Calculations on tetragonal LaBiO2Cl2 in P4mm with r2SCAN meta-GGA yield a convex hull distance ΔE_hull of 30 meV atom⁻¹, a crystal binding energy relative to isolated atoms of 4.87 eV per atom, a ρ_calc of 6.49 g/cm3 and a formation energy with SOC of -2.375 eV per atom. Calculations on orthorhombic NbVO5 in Pnma with r2SCAN meta-GGA yield a ρ_calc of 3.22 g/cm3, a decomposition energy (negative if stable) of -41 meV atom⁻¹ and a crystal binding energy relative to isolated atoms of 6.31 eV per atom. Calculations on tetragonal ZrTiAuIn in P4mm with r2SCAN meta-GGA yield an average partial charge on zirconium by Bader partitioning of 1.10 e, an average partial charge on titanium by Bader partitioning of 1.20 e, an average partial charge on gold by Bader partitioning of -1.42 e and an average partial charge on indium by Bader partitioning of -0.88 e. With optB86b-vdW, we obtain for kosmochlor (NaCrSi2O6) a Cr spin moment of 2.35 μ_B. In experiments on NaCrSi2O6 (C2/c), the ordered moment is 2.3 μB (for Cr). With r2SCAN meta-GGA, we obtain for Cr2Ni9Al in P4/mmm an Im ε_inter at ħω = 0.5 eV of 84, an Im ε_inter at ħω = 0.75 eV of 59, an Im ε_inter at ħω = 1 eV of 48, an Im ε_inter at ħω = 1.25 eV of 46, an Im ε_inter at ħω = 1.5 eV of 50 and an Im ε_inter at ħω = 2 eV of 33. With HSE06 hybrid DFT, we obtain for V_Zn in tetragonal ordered ZnGe0.5Si0.5P2 in I-4 (site 2c at 0 0.5 0.25) (remark: further charges may be stable) a charge-state transition level (2+/2-) referenced to the VBM of 0.46 eV and a charge-state transition level (2+/2-) under the CBM of 1.42 eV. Calculations on a Ru (0001) contact to single-layer GaTe with r2SCAN+rVV10 with HSE06 band edges (remark: this method failed a lab check: a barrier's change between two contacts, against spectra) yield an n-type Schottky barrier of 0.755 eV and a p-type Schottky barrier of 1.368 eV. Calculations on K3Tb2YO6 in C2/m with HSE06 hybrid DFT (remark: 4f levels left out) yield a computed band gap Eg of 5.5 eV. Calculations on the 119Sn Mössbauer effect in tetragonal Ni12AlSn3 in P4/mmm with r2SCAN meta-GGA yield a mean isomer shift δ with respect to CaSnO3 or SnO2 of 1.41 mm/s. Calculations on monoclinic CsHgBrCl2 in P21/m with r2SCAN meta-GGA yield a highest Γ-point phonon frequency of the simulation cell of 263.7 1/cm. With r2SCAN meta-GGA, we obtain for tetragonal ZrMo4 in I4/m a N(EF) of 0.53 per eV per atom. With DFT (PBEsol), we obtain for orthorhombic Hf2RuN3 in Immm a lowest Γ-point phonon frequency excluding acoustic modes (imaginary reported as negative) of -104.2 1/cm. With r2SCAN+rVV10, we obtain for rhombohedral RbSn12Te12I in R-3 a net spin moment of 0.0 μB per atom. With r2SCAN+rVV10, we obtain for triclinic C20H14O2 in P-1 an electron band mass of 2.20 mₑ. Calculations on Fdd2 Au2O3(010) on R-3m RbTmO2(10-14) with r2SCAN+rVV10 with HSE06 band edges (remark: 4f levels left out) yield a valence band discontinuity ΔEv (positive if higher in Au2O3) of -0.256 eV and a conduction band discontinuity ΔEc (positive if higher in Au2O3) of -2.87 eV. With r2SCAN with HSE06 band edges, we obtain for Si_Al in monoclinic Al2Se3 in Cc (site 4a at 0.16 0.4 0.49, in the growth that favours it most) a defect formation energy E^f for a mid-gap Fermi level of 1.15 eV. With HSE06 hybrid DFT, we obtain for the (110) surface of tetragonal ordered CuIn0.5Ga0.5S2 in I-4 (CuInS2 termination above S, from the bulk band edges) a surface electron affinity χ of 4.2 eV. Calculations on tetragonal La2NbVO8 in I-4m2 with DFT (PBEsol) (remark: doubtful) yield a hole effective mass (harmonic mean over directions) of 1.664 mₑ. With DD-r2SCANH, we obtain for zinc blende AlP in F-43m (+2% uniaxial strain along [110], other dimensions held) a computed band gap Eg of 2.4 eV. Experiment gives unstrained AlP (adamantine, F-43m) a band gap of 2.41 eV (300 K). Calculations on K14LaTcSi4O20 in I-4 with r2SCAN meta-GGA yield a net spin moment of 0.0 μB per atom. With r2SCAN meta-GGA, we obtain for one-dimensional long-period superstructure PdCu3 in P4/mmm a n(Pd 4d) per atom summed over filled states of 9.5, an occupied Pd 4d band centre relative to EF of -3.04 eV, a n(Cu 3d) per atom summed over filled states of 9.8 and an occupied Cu 3d band centre relative to EF of -2.54 eV. With strained cells' levels (r2SCAN, without spin-orbit coupling), we obtain for CaCdZnSb2 in P3m1 (temperature: 300, bands: hse06, carriers: electrons, doping: 19) an electron DP constant of 5.9 eV. With r2SCAN meta-GGA, we obtain for Na2CaHfS4 in P2/m a non-SOC r2SCAN band gap of 1.61 eV. With r2SCAN meta-GGA, we obtain for trigonal Ba3TiSn2O9 in P-3m1 a convex hull distance ΔE_hull of 0.0 meV atom⁻¹, a crystal binding energy relative to isolated atoms of 5.64 eV per atom, a ρ_calc of 6.83 g/cm3 and a formation energy with SOC of -2.776 eV per atom. Calculations on P_Se in monoclinic CdZn2Se3 in Cc with the study of a defect (r2SCAN+rVV10, along one configuration coordinate) yield a full width at half-maximum (FWHM) of the defect-related PL band at 300 K of 0.27 eV and a Huang-Rhys factor of the defect of 10.1. With r2SCAN+SOC, we obtain for holes in CuZn2AlSe4 in I-42m a thermoelectric power at 900 K and a carrier density of 1e+18 cm⁻³ of 763 μV/K, a thermoelectric power at 900 K and a carrier density of 1e+19 cm⁻³ of 566 μV/K, a thermoelectric power at 900 K and a carrier density of 1e+20 cm⁻³ of 371 μV/K and a thermoelectric power at 900 K and a carrier density of 1e+21 cm⁻³ of 193 μV/K. Calculations on amorphous H7Si93 (ρ = 2.280 g/cm³) with r2SCAN+rVV10 (remark: a learned potential made the glass) yield a Young's modulus of elasticity of 111.418 GPa, an average bond length of 2.353 Å, a formation energy per atom (E_form) of 0.252 eV per atom and a mean normal stress (positive in compression) of 0.635 GPa. Calculations on the (111) surface of Cs2ThI6 in Fm-3m (6.9 Å film) with DFT (PBEsol) yield a surface energy per unit area of 0.0 J/m^2. Calculations on Au2O3 in Fdd2 with r2SCAN meta-GGA yield a DOS effective mass md* of the conduction band of 2.5 mₑ, an effective density of states in the conduction band at 300 K of 1e+20 cm^-3, an energy separation between the two lowest conduction bands of 0.44 eV, a hole mass of 2.5 mₑ, a hole DOS effective mass of 3.9 mₑ and a valence band effective density of states Nv at 300 K of 1.9e+20 cm^-3. Calculations on C4H16Ga2MnN4S4 in C2/c with HSE06 hybrid DFT yield a computed smallest valence-to-conduction band separation at the same k-point of 4.16 eV. Calculations on a random alloy of Mg2Si0.257Sn0.743 in Fm-3m with r2SCAN meta-GGA yield an average first-neighbour Mg–Si interatomic distance of 2.80 Å and an average first-neighbour Mg–Sn interatomic distance of 2.91 Å. With r2SCAN meta-GGA, we obtain for the (100) surface of Ruddlesden-Popper Ba2ZrO4 (4.2 Å film) a computed minimum vertical band gap of 3.295 eV.